[DD-RSH-CAM+SOC] Br4F4Pb3Sn in Cm, No. 8, +1.6% uniaxial strain along [010], other dimensions held: computed Eg = 3.49 eV
[DFT (r2SCAN)] InPd9Sb2 in P4/mmm, No. 123: computed Eg = 0.00 eV
[hybrid DFT (HSE06)] ordered Mg0.25Zn0.5Cd0.25Te in Pm, No. 6: computed Eg = 2.15 eV
[hybrid DFT (HSE06)] ordered LiTa0.75Nb0.25O3 in Im-3m, No. 229: computed Eg = 3.56 eV [lab value: LiTa0.75Nb0.25O3 (alloy, R3c): band gap 4.18 eV (diffuse reflectance)]
[hybrid DFT (HSE06)] InN7P4 in Pmn21, No. 31: computed Eg = 3.77 eV
[hybrid DFT (HSE06)] BaO3Pd in P63/mmc, No. 194: computed Eg = 1.64 eV
[r2SCANh] Ag2CF6O2V in P-1, No. 2: computed Eg = 2.40 eV
[hybrid DFT (HSE06)] CeH2LaSe2 in P-6m2, No. 187: computed Eg = 2.61 eV
[hybrid DFT (HSE06)] xenotime-type AsErO4 (remark: 4f levels left out): computed Eg = 6.06 eV
[DFT (r2SCAN)] Ti3SSe3Te2 in P3m1: computed Eg = 0.00 eV
[hybrid DFT (HSE06)] chalcopyrite As2BeSi in I-42d, No. 122: computed Eg = 1.66 eV
[hybrid DFT (HSE06)] orthorhombic BaO3Pu: computed Eg = 2.56 eV
[hybrid DFT (HSE06)] F6PuZr in Fm-3m, No. 225: computed Eg = 0.66 eV
[hybrid DFT (HSE06)] MgO8Ru2 in P1, No. 1: computed Eg = 0.58 eV
[hybrid DFT (HSE06)] Br8RbV2 in P-1, No. 2: computed Eg = 0.40 eV
[hybrid DFT (HSE06)] C14H10Cu2N6O in Pc, No. 7: computed Eg = 2.17 eV
[hybrid DFT (HSE06)] Ca3O7Ti2 in Cmc21, No. 36: computed Eg = 4.06 eV [lab value: band gap 3.94 eV (single crystal, 300 K, optical absorption)]
[hybrid DFT (HSE06)] KSi2O3N in P6322: computed Eg = 5.59 eV
[hybrid DFT (HSE06)] MnNiS4V in Imma, No. 74: computed Eg = 0.00 eV
[rSCAN] CdGeSe4Zn in I-4, No. 82, -1.2% uniaxial strain along [100]: computed Eg = 1.28 eV
[DFT (r2SCAN)] Pd3Pt3Ti2 in P63/mmc, No. 194: computed Eg = 0.00 eV
[hybrid DFT (HSE06)] O4PTl3 in P63, No. 173: computed Eg = 3.57 eV
[HISS+SOC] YC in P-6m2: computed Eg = 0.00 eV
[hybrid DFT (HSE06)] GaO4Ta in C2/m, No. 12: computed Eg = 5.82 eV [lab value: GaO4Ta (P2/c): band gap 4.61 eV (powder, diffuse reflectance)]